| formula | space group | system | theory | volume per atom [Å3/atom] | measured |
|---|---|---|---|---|---|
| Cr4Sb2P3 | C2/m | - | r²SCAN+rVV10 | 17.4 | - |
| tetragonal Mo2B | - | - | GGA-PBEsol | 12.0 | volume 12.15 Å³/atom (diffraction) |
| In4Ca2SO7 | R3m, No. 160 | - | r2SCAN meta-GGA | 15.1 | - |
| Au2AgCuBa4O8 | I4/mmm, No. 139 | at 7.5 GPa | GGA-PBEsol | 15.8 | - |
| TaPd7 | Fm-3m | - | GGA-PBEsol | 14.8 | - |
| TaV2Si6 | C222 | +1.5% biaxial strain in the (001) plane | PET-MAD-S 1.6 (machine-learned potential) | 13.4 | - |
| BaSbSe2F | P2_1/c, No. 14 | - | SevenNet-l3i5+D3(BJ) (machine-learned potential) | 26.8 | BaSbSe2F (P-1): volume 26.88 Å³/atom (293 K, diffraction) |
| hexagonal GaInO3 | P6_3/mmc, No. 194 | -0.8% (11-20) biaxial strain | GGA-PBEsol | 11.5 | unstrained GaInO3 (P63/mmc): volume 11.42 Å³/atom (diffraction) |
| CrCaLi3N3 | R-3, No. 148 | - | r2SCAN meta-GGA | 10.8 | - |
| Mo2YRbO8 | P-3m1, No. 164 | - | r2SCAN meta-GGA | 19.9 | - |
| GaAl4N2As3 | I-4m2 | at 6 GPa | r2SCAN meta-GGA | 16.0 | - |
| SrPdAuGe2 | I-4m2 | - | r2SCAN meta-GGA | 20.6 | - |
| Ni2NbTaSi2 | Pmn2_1, No. 31 | at 8 GPa | HISS | 12.7 | - |
| 211 MAX phase AlTa2C | - | -2% (11-20) biaxial strain | GGA-PBEsol | 13.8 | - |
| W3Se3S2Te | Cm, No. 8 | - | rev-vdW-DF2 | 20.5 | - |
| Au2V | Cmcm, No. 63 | - | GGA-PBE | 16.8 | volume 15.93 Å³/atom (diffraction) |